First-principles data

crystal & space group & case & lab value & theory & remark & result \\
\hline
half-Heusler HfRhSb & F-43m & - & - & r2SCAN+D4 & - & E_form -1.0 eV per atom \\
Ba4OI6 & P63mc & - & - & r2SCAN+rVV10 & - & pressure coefficient of the mean refractive index 28.16 10⁻³ per GPa; largest stress-optical coefficient 8.4 per TPa; maximum acousto-optic figure of merit M_2 for longitudinal waves 24.44 10⁻¹⁵ s³/kg; Brillouin figure (n⁷p²/ρv)_max 343.2 10⁻⁹ m² s/kg \\
HfTiO4 & P-421m & - & - & HSEsol & - & calculated E_g^dir 3.941 eV \\
RuMnCl₆ & C2/c & transition: Curie & - & PBE force theorem & - & paramagnetic Curie temperature θ_p (force theorem) 289 K; magnon bandwidth from the magnetic force theorem 72 meV; spin-wave stiffness D from the magnetic force theorem 257 meV Å² \\
InGaN2 & P3m1 & - & - & GFN1-xTB (tight binding) & - & mean atomic volume 15 Å³/atom \\
Pt3C2O2 & P-31m & - & - & r2SCAN+rVV10, from the Fermi surface & - & average plasma frequency ω_p 5.08 eV \\
Co₄F₁₁ & P1 & - & - & r2SCAN+U & - & largest local moment 3.10 μ_B; net magnetization 0.06 T; FM stabilisation energy against the most favourable competing order -86.9 meV per magnetic atom \\
NaCl-type lanthanum monophosphide & - & uniaxial strain ∥ [001]: +1.5%, transverse dimensions constant & - & PBE+D3 & - & calculated band gap 0.0 eV \\
AlB2-type scandium diboride & - & pressurized to 5 GPa & - & PET-OMAD-S (machine-learned potential) & without LO-TO splitting & ω_max(Γ) 795 1/cm \\
Mg5PbBi2 & P-3m1 & compare: mixture & - & RPBE & - & E_g (RPBE) 0.00 eV \\
GaV2O4 & I41/amd & - & - & r2SCAN+U & - & largest local moment 1.83 μ_B; magnitude of the spin polarization at the Fermi level 0.0 % \\
NiBaO₂ & I2₁2₁2₁ & - & - & r2SCAN+U & - & net magnetic moment μ 0.0 μB per atom \\
Li4NH & I41/a & +2% biaxial strain in the (100) plane & - & DFT (PBEsol) & - & hole conductivity effective mass (directional harmonic mean) 2.316 m_0; strain energy E_s 1.657 meV atom⁻¹; mean in-plane stress σ_∥ (positive = tensile) 1.736 GPa \\
Th2Sb2SeS & P21/m & at 3 GPa & - & SevenNet-l3i5 (machine-learned potential) & - & mean atomic volume 25 Å³/atom \\
AgSbTe & Pnma & - & - & r2SCAN+rVV10 & - & calculated density 6.07 g cm⁻³; decomposition energy (negative if stable) 64 meV atom⁻¹; crystal binding energy relative to isolated atoms 2.84 eV per atom; Fermi-level density of states 0.08 per eV per atom \\
cassiterite (tin(IV) oxide) & - & - & volume = 11.91 Å³/atom (diffraction) & DFT (r2SCAN) & - & mean atomic volume 12 Å³/atom \\
MoTaCN & P4/mmm & - & - & DFT (PBEsol) & - & E_form -0.5 eV per atom \\
AlGa₃In₂N₆ & Cm & Sn substitutional on In (site 2 of 2), site fraction 1/6 & - & PBEsol+D3(BJ) & doubtful: it includes the strain energy of another functional's geometry & substitution energy E_sub 0.8 eV \\
NiMgF₆ & P312 & - & - & r2SCAN+U & - & calculated density 3.87 g cm⁻³ \\
Pt₃Ru₇ & Amm2 & uniaxially strained by +2.4% along [001] & - & DFT (LDA) & - & calculated band gap 0.0 eV \\
KCuO2 & Cmcm & - & - & DFT (r2SCAN) & - & E_form -1.1 eV per atom \\
BiRhSe & P213 & - & density = 10.47 g/cm³ (pyrite type, 298 K, ordered, X-ray density) & DFT (r2SCAN) & - & calculated density 10.19 g cm⁻³; decomposition energy (negative if stable) -103 meV atom⁻¹; crystal binding energy relative to isolated atoms 3.89 eV per atom \\
TaTiScO₆ & C2/m & - & - & hybrid DFT (HSE06) & - & calculated direct gap E_g^dir 4.10 eV; calculated E_g^SOC 3.98 eV \\
Au₂NaKH₆ & I-4m2 & - & - & DFT (r2SCAN) & - & calculated Kane energy E_P of the lowest direct interband transition 6.52 eV \\